According to LDA, Mg3CTe in No. 221 (remark: doubtful) has a static dielectric constant of 29.3. According to r2SCAN+rVV10, RbLiBeF4 in P63 has a static dielectric constant of 4.3. At the PBE level, Al3GaS6 in No. 146 shows a static dielectric constant of 18.6. At the r2SCAN+D4 level, Ti(SCN)2Cl2 in No. 14 shows a static dielectric constant of 14.2. According to r2SCAN+rVV10, Pb3IF5 in No. 129 has a static dielectric constant of 33.6. According to r²SCAN, Rb2HgTe2 in No. 72 has a static dielectric constant of 9.7. According to r2SCAN+rVV10, Rb2AgRhI6 in P-3m1 has a static dielectric constant of 9.2. Measurements on unstrained MoSe2 (2H, P63/mmc) find a static permittivity of 17.8 (in the basal plane, infrared reflectivity). At the PBE+D3(BJ) level, 3R-MoSe2 (+1% biaxial strain in the (0001) plane) shows a static dielectric constant of 15.3. According to r²SCAN, K2ZrF6 in No. 15 has a static dielectric constant of 8.0. According to r²SCAN, NaMgPO4 in No. 82 has a static dielectric constant of 4.6. At the r²SCAN level, Li5ScCl8 in No. 65 shows a static dielectric constant of 10.0. According to PBEsol, CaZn2P2 in No. 164 (-2% biaxial strain in the (0001) plane) has a static dielectric constant of 18.6. At the HSE06 level, SrMg2As2 in No. 164 shows a static dielectric constant of 13.4. When unstrained AlAs (F-43m) is measured, the static permittivity is 10.06 (300 K, derived from the measured refractive index). At the PBE level, AlAs (+4.5% uniaxial strain along [001]) shows a static dielectric constant of 12.0. Experiment gives ZrTiO4 (Pbcn) a static permittivity of 42 (microwave range). At the PBEsol level, ZrTiO4 in I41/a shows a static dielectric constant of 33.3. In the lab, Ti0.5Si0.5O2 (alloy) shows a static permittivity of 23 (sol-gel film calcined at 600 C, 0.5 kHz to 13 MHz, approximate). At the PBEsol level, TiSiO4 in No. 216 (on the lattice of ZrSiO4) shows a static dielectric constant of 5.9. According to r2SCAN+rVV10, SrCaIBr3 in No. 4 has a static dielectric constant of 8.0. At the PBEsol level, ZnInGaSe4 in No. 82 (remark: doubtful) shows a static dielectric constant of 11.6. According to r2SCAN+rVV10, BiBr3 in No. 148 has a static dielectric constant of 11.7. Experiment gives Na4Al3Si3O12Cl (sodalite, P-43n) a static permittivity of 6.8. At the r²SCAN level, Na4Al3Si3O12Cl in No. 173 shows a static dielectric constant of 4.5. Experiment gives BaS (Fm-3m) at ambient pressure a static permittivity of 11.3. According to PBEsol, NaCl-type BaS (at 1.5 GPa) has a static dielectric constant of 13.9. At the r2SCAN+rVV10 level, Ca3GeBr2 in Immm shows a static dielectric constant of 18.6. Measurements on ZrO2 (tetragonal, P42/nmc) at ambient pressure find a static permittivity of 26 (ceramic, 298 K, at 100 kHz). According to PBE, ZrO2 in No. 137 (at 6 GPa) has a static dielectric constant of 50.4. At the PBEsol level, defect chalcopyrite CdAl2Se4 in I-4 shows a static dielectric constant of 9.3. At the PBEsol level, 2H-CuScO2 in P63/mmc shows a static dielectric constant of 13.5. According to r²SCAN, Na2BeSiO4 in No. 82 has a static dielectric constant of 7.5. At the PBE level, antifluorite Li2Te shows a static dielectric constant of 8.7. According to r²SCAN, Na2TeO3 in No. 9 has a static dielectric constant of 7.9. At the r2SCAN+rVV10 level, RbNbOCl4 in C2 shows a static dielectric constant of 6.1. According to r²SCAN, tetragonal PtS has a static dielectric constant of 13.7. According to r2SCAN+rVV10, IrSBr in No. 59 has a static dielectric constant of 18.9. According to r2SCAN+rVV10, NaLiS in P63/mmc has a static dielectric constant of 18.5.